Calculated properties

Crystal & Symmetry & System & experiment & Theory & Remark & Result \\
\hline
hexagonal H2CdO2 & - & +2% biaxial strain in (0001), no Poisson relaxation & H2CdO2 (P-3m1): band gap 4.45 eV (nanostructure, 40 nm, optical absorption) & HSE06@PBE & - & calculated band-gap energy 3.16 eV \\
MgThN2 & P3m1 & - & - & r²SCAN+rVV10 & - & m_e* 1.11 m_0 \\
rhombohedral CsO3Br & No. 160 & - & - & DFT (r2SCAN) & - & V/N 20.1 Å^3/atom \\
bilayer Ruddlesden-Popper Sr3Mo2O7 & - & under biaxial strain of +1% in the (001) plane & - & PET-OMAD-S (machine-learned potential) & - & strain energy per atom 2.313 meV/atom; average in-plane stress (tensile positive) 2.798 GPa \\
barium metal-I & - & at a pressure of 6 GPa & Ba (Im-3m) at ambient pressure: density 3.61 g/cm³ (293 K); Ba (bcc, Im-3m) at ambient pressure: a = 5.02 Å (298 K) & DFT-PBEsol & - & lattice parameter along the a axis 4.274 Å; ρ_calc 5.843 g/cm³; average nearest-neighbor distance 3.701 Å; smallest first-neighbour distance of barium 3.701 Å; longest Ba–neighbour distance in the first coordination sphere 3.701 Å; change in cell volume -32.77 % \\
AlGaAs2 & Cm & neutral Ga-on-As antisite (site 2 of 4), 32-atom cell & - & DFT (LDA) & - & calculated highest occupied to lowest unoccupied eigenvalue gap 0.000 eV \\
OsAs2 & Pnnm & on the lattice of FeAs2 & - & DFT-PBEsol & doubtful & hole conductivity effective mass (directional harmonic mean) 0.924 m_0 \\
Cs2CrTiCl6 & C2/m & - & - & r²SCAN+U & - & ρ_calc 3.32 g/cm³ \\
L10 PdAu & - & - & - & DFT-PBEsol & - & ρ_calc 16.03 g/cm³; average nearest-neighbor distance 2.809 Å; lattice parameter along the a axis 2.809 Å; c-axis lattice parameter 3.983 Å; ⟨d⟩ from the Au site to its 12 NNs 2.812 Å \\
orthorhombic V4RhPtB4 & No. 47 & - & - & DFT (r2SCAN) & - & calculated band-gap energy 0.00 eV \\
PSF3 & Pnma & - & - & r²SCAN+D3 & - & heat of formation -2.11 eV atom⁻¹ \\
tetragonal SrCd2Ge2 & No. 139 & - & - & WC & - & electronic DOS in a window of about ±0.2 eV centered on the Fermi energy 0.407 states/eV per atom \\
rhombohedral Y2GeI2 & No. 166 & - & - & r²SCAN+D4, averaged at 300 K & - & direction-averaged hole mass 0.97 m_0 \\
monoclinic ordered VI0.5Br2.5 & No. 8 & - & - & r²SCAN+U & - & V/N 30.9 Å^3/atom \\
cubic Re (rhenium) & No. 225 & - & Re (hcp, P63/mmc): Poisson's ratio 0.26, longitudinal speed of sound 5360 m/s, or 5.36 km/s (293 K), transverse speed of sound 2930 m/s; Re (hexagonal): Debye temperature 430 K (approximate) & rev-vdW-DF2 & - & ν_H 0.284; v_L (polycrystal) 5.505 km s⁻¹; isotropic aggregate V_S 3.024 km s⁻¹; Debye temperature Θ_D from the average sound velocity 408.9 K \\
MnPoF6 & Fm-3m & - & - & PBE+U & - & ρ_calc 3.93 g/cm³ \\
rock-salt RbCl & Fm-3m & - & volume 35.63 Å³/atom (diffraction) & PBE+D3(BJ) & - & V/N 36.4 Å^3/atom \\
In3AlSe5S & P31 & - & - & r²SCAN+rVV10 & - & ρ_calc 4.85 g/cm³; formation energy ΔE_cp relative to the most competing phases 28 meV/atom; cohesion energy 3.60 eV atom⁻¹ \\
rhombohedral KAl(CO3)2 & No. 148 & - & - & PBEsol, quasi-harmonic to first order & - & PBEsol coefficient of linear thermal expansion (CLTE) at 300 K, averaged over the three axes 12.7 ×10⁻⁶ K⁻¹; average Grüneisen parameter at 300 K (PBEsol) 0.90; isochoric thermal pressure coefficient at 300 K calculated with the PBEsol functional 1.97 MPa/K; coefficient of linear thermal expansion parallel to the a axis at 300 K calculated with PBEsol 7.8 ×10⁻⁶ K⁻¹; α_b (300 K, PBEsol) 7.8 ×10⁻⁶ K⁻¹; α_c (300 K, PBEsol) 22.6 ×10⁻⁶ K⁻¹ \\
ScInF6 & P-31c & - & - & DFT-PBE & - & ρ_calc 3.74 g/cm³; formation energy ΔE_cp relative to the most competing phases 20 meV/atom; cohesion energy 4.88 eV atom⁻¹ \\
AgCaTeF & P4/nmm & - & - & r²SCAN+rVV10 with independent particles and HSE06's gap, where absorption reaches 1 per μm & - & photon energy at α = 1 × 10⁴ cm⁻¹ 2.29 eV \\
triclinic CsPHF5 & No. 1 & gap: G0W0 & - & the Bethe-Salpeter equation (on r²SCAN's bands) & - & BSE binding energy of the lowest singlet exciton 2.861 eV; energy offset ΔE of the lowest optically bright exciton from the lowest singlet state 0.000 meV; energy of the first non-dark singlet exciton relative to the lowest singlet 0.000 meV; total oscillator strength of the lowest bright exciton 2.20 per nm³; lowest bright exciton oscillator strength for optimally polarised light 6.6 per nm³; singlet–triplet energy gap ΔE_ST 1003.1 meV \\
cubic CsKLiGaF6 & No. 216 & - & - & hybrid DFT (HSE06) & - & calculated minimum direct band gap 8.27 eV \\
tetragonal Pd3Ga & No. 140 & - & - & DFT (r2SCAN) & - & ρ_calc 10.95 g/cm³; formation energy ΔE_cp relative to the most competing phases 15 meV/atom; cohesion energy 4.28 eV atom⁻¹; N(E_F) 0.50 per eV per atom \\
monoclinic Y2AlCrO6 & No. 14 & - & - & r²SCAN+U & - & current spin polarization along the optimal direction 0.0 %; maximum altermagnetic splitting ΔE_max 0.00 eV; mean altermagnetic spin-splitting energy ⟨ΔE⟩ 0.000 eV; energy of the lowest non-altermagnetic order relative to the lowest altermagnetic order -0.6 meV per magnetic atom \\
rocksalt barium sulphide & - & - & band gap 4.0 eV & DFT-PBEsol & - & calculated band-gap energy 2.03 eV \\
AlB2-type YB2 & P6/mmm & +2% uniaxial strain along [11-20], other dimensions held & - & DFT (LDA) & - & softest optical mode frequency at q = 0 (negative if unstable) 354.3 1/cm \\
tetragonal GaAl3N2As2 & No. 115 & - & - & PBE0@PBE & - & calculated band-gap energy 2.00 eV \\
orthorhombic Na2AuAs & No. 63 & - & - & HSEsol & - & magnetic moment 0.00 Bohr magnetons per atom \\
monoclinic LaAgO2 & No. 14 & - & - & r²SCAN, averaged at 300 K & - & direction-averaged hole mass 1.17 m_0 \\
monoclinic RbAuBrCl2 & No. 12 & - & - & an independent-particle absorption spectrum (r²SCAN+rVV10, shifted to HSE06's gap) & - & photovoltaic efficiency limit for an absorber thickness of 50 nm 25.1 %; refractive-index anisotropy at 589 nm 0.207; n(589 nm) 1.84; calculated blueshift of the optical absorption onset from the electronic band gap 0.09 eV \\
tetragonal HfZnGeSi & No. 129 & - & - & DFT (r2SCAN) & - & ρ_calc 8.77 g/cm³; formation energy ΔE_cp relative to the most competing phases 63 meV/atom; cohesion energy 4.46 eV atom⁻¹; N(E_F) 0.22 per eV per atom \\